{"formula": "AuPd₂Nb", "sg": "Pmmn", "xc": "r2SCAN meta-GGA", "cell volume per atom [Å^3/atom]": 15.9}
{"formula": "ZrLaGe", "sg": "P4/nmm", "xc": "PET-OMat-S (machine-learned potential)", "cell volume per atom [Å^3/atom]": 25.9}
{"formula": "BC8 Si", "case": "uniaxial [110] strain of -3%", "xc": "TM", "cell volume per atom [Å^3/atom]": 17.4, "lab value": "unstrained Si (Ia-3): volume 18.26 Å³/atom (diffraction)"}
{"formula": "Sc2AlSi2", "sg": "Immm", "xc": "r2SCAN meta-GGA", "cell volume per atom [Å^3/atom]": 17.5}
{"formula": "Ti2TaMo3", "sg": "Cmmm", "xc": "PET-OMAD-S (machine-learned potential)", "cell volume per atom [Å^3/atom]": 15.7}
{"formula": "AgCa₂", "sg": "I4/mmm", "xc": "BLYP", "cell volume per atom [Å^3/atom]": 30.9}
{"formula": "orthorhombic Np", "xc": "r2SCAN meta-GGA", "cell volume per atom [Å^3/atom]": 18.2, "lab value": "volume 19.22 Å³/atom (diffraction)"}
{"formula": "Fe2LaO", "sg": "Imma", "xc": "DFT (PBEsol)", "cell volume per atom [Å^3/atom]": 14.7}